La2SiO5 in C2/c, +3% biaxial strain in the (001) plane, other dimensions held
functional: r2SCAN+SOC
mean electron mass: 0.75 m_e

Zn2GeTe4 in I-42m, No. 121, 600 K
functional: r2SCAN+rVV10
median free path (heat carriers): 42 nm
median speed (heat carriers): 1.7 km/s
median lifetime (heat carriers): 22 ps

LaPd2Au3 in P6/mmm, No. 191
functional: r²SCAN
colour CIELAB (L*): 81
colour CIELAB (a*): 0.00
colour CIELAB (b*): 0.00
colour CIELAB (C*): 1

SmZrF7 in P21
functional: r²SCAN
mean electron mass: 3.50 m_e

Y2Au3Si in Fmmm
functional: r²SCAN
mean Bader basin volume (Y): 15.1 Å³
mean Bader basin volume (Au): 25.8 Å³
mean Bader basin volume (Si): 18.7 Å³

ordered Ge0.6Si0.4 in I41/amd, No. 141, H(i) (q = 0), simulation box of 30 atoms
functional: r²SCAN
largest shift of a host atom: 0.444 Å

c-In2O3, Mo(In)–Al(In) complex
functional: r²SCAN
transition level above valence band (+3/+2): 1.13 eV
transition level above valence band (+2/+1): 1.80 eV

AuGaO2 in R-3m
functional: HSE06
theoretical least direct gap: 2.97 eV
theoretical band gap with spin-orbit coupling: 0.95 eV
theoretical least direct gap with spin-orbit coupling: 2.69 eV

4H-SiC in P63mc, No. 186, O(C)–O(C) complex
functional: r²SCAN
remark: O_C–O_C(+4) may not be converged
transition level above valence band (+4/+2): 0.26 eV

NpNi2 in R-3m, No. 166, uniaxially strained by +1.5% along [0001]
functional: HSE06
theoretical band gap: 0.00 eV

LaPtCu4 in F-43m, No. 216
functional: r²SCAN
states at Fermi level with spin-orbit coupling: 0.58 per eV per atom
cohesive energy with spin-orbit coupling: 4.40 eV/atom

Fm-3m Ag(111) on Fd-3m YIr2(111)
functional: r2SCAN+rVV10
work of separation: 2.51 J/m²
shortest distance across: 2.62 Å
contact potential: 0.921 eV

a-Hf23.7Ti9.7O66.7
functional: r2SCAN+rVV10
remark: a learned potential made the glass
density: 7.995 g/cm³
Young's modulus: 139.374 GPa
mean coordination of the cations: 6.232
mean bond length: 2.062 Å
formation energy: -3.609 eV/atom

SrRuOsO6 in P312, No. 149, 300 K
functional: r²SCAN
lattice thermal conductivity: 5.3 W/(m K)
isotopically pure lattice thermal conductivity: 5.3 W/(m K)
lattice thermal conductivity in 100 nm grains: 3.8 W/(m K)
lattice thermal diffusivity: 2.3 mm²/s
isochoric heat capacity: 2.29 MJ/(m³ K)
heat capacity weighted anharmonic linewidth percent of frequency: 1.4

HfNiIr in P63/mmc, No. 194
functional: r²SCAN
bulk modulus: 234 GPa

Rb2TiO3 in Cmcm, No. 63
functional: r2SCAN shifted to the HSE06 gap
refractive index at long wavelengths: 1.80
electronic permittivity: 3.25
refractive index at 589 nm: 1.83
birefringence at long wavelengths: 0.060
birefringence at 589 nm: 0.064
Abbe number: 37

(001)-oriented Nb2Te surface in C2/m, No. 12, film thickness 9.5 Å
functional: SevenNet-l3i5 (machine-learned potential)
surface energy: 0.36 J/m2

ordered MoTe1.5Se0.5 in P-6m2, No. 187
functional: HSE06
theoretical band gap: 0.52 eV

CoRu2Sb in Fm-3m, No. 225, ε_biax = +3% in the (111) plane, all other strains zero
functional: GGA-PBEsol
net moment: 0.70 μB/atom

epsilon1-Cu3Ge, uniaxial strain ∥ [001]: -1.5%, transverse dimensions constant
functional: r2SCAN+D3(BJ)-ATM
density of states within about 0.2 eV of the Fermi level: 0.254 states/eV per atom
energy relative to the unstrained cell: 1.738 meV/atom
uniaxial stress, positive in tension: -3.234 GPa

Zn2Ge2As3P in C2, No. 5, Ce(Zn), under the most favorable growth conditions for the defect
functional: r2SCAN with HSE06 band edges
formation energy with Fermi level at valence band top (charge +2): 2.41 eV
formation energy with Fermi level at valence band top (charge +1): 2.30 eV

Ta2Se in C2/m, No. 12
functional: GGA-PBEsol
theoretical band gap: 0.00 eV
observed: Ta2Se (P4/nmm): band gap 0 eV (a metal, no gap)

Tl4ScPu3S8 in R-3m
functional: HSE06
theoretical band gap: 2.19 eV

(100)-oriented BaCoOS surface in Cmcm, No. 63, outermost layer BaCoOS, subsurface BaCoOS
functional: r²SCAN
surface energy: 0.76 J/m2